Measured properties

Zn2SiH2O5 (Imm2, Z = 4, diffraction) was studied experimentally, and its unit-cell volume equals 461.3 Å³.